Simulation summary

NiAs-type AlP (space group P63/mmc), at 600 K by r2SCAN -> frequency below which heat is carried (50%) 147 cm-1, frequency below which heat is carried (90%) 284 cm-1
Ni7Si8 (space group P2/m) by r2SCAN -> elastic constant (C11) 346 GPa, elastic constant (C12) 124 GPa, elastic constant (C13) 112 GPa, elastic constant (C22) 313 GPa, elastic constant (C23) 133 GPa, elastic constant (C33) 256 GPa
TlSr2YCu2O7 (space group P4/mmm) by r2SCAN+U -> field gradient Vzz (Tl) -55.7 ×10²¹ V/m², field gradient's asymmetry (Tl) 0.00, field gradient Vzz (Sr) -4.22 ×10²¹ V/m², field gradient's asymmetry (Sr) 0.00, quadrupole coupling size (Sr) 31.1 MHz, highest NQR line (Sr) 5.19 MHz
RbPbBi (space group Imm2) by r2SCAN+rVV10 -> electrons per atom (filled shells, Bi 6s) 1.8, band centre from the Fermi level (filled shells, Bi 6s) -10.53 eV, electrons per atom (filled shells, Bi 6p) 3.5, band centre from the Fermi level (filled shells, Bi 6p) -2.04 eV
Ba3RhAg (space group P21/m) by r2SCAN -> field gradient Vzz (Rh) 3.23 ×10²¹ V/m², field gradient's asymmetry (Rh) 0.58, field gradient Vzz (Ag) 2.71 ×10²¹ V/m², field gradient's asymmetry (Ag) 0.81
Sr2ZnTaO5F (space group Pc), ion: Mn2+ by a hybrid's calculation of manganese's light (HSE06 ΔSCF on r2SCAN+U's structure, scaled to measurement) -> energy of Mn²⁺'s emission 1.58 eV
Ag6TaVS8 (space group P-4m2) by r2SCAN with spin–orbit coupling -> valence split off energy 0.073 eV, valence spin splitting 0.00 meV, conduction spin splitting 0.00 meV
CsAuC2 (space group P42/mmc) by PBEsol (remark: doubtful) -> hole mass (harmonic mean over directions) 0.834 m_e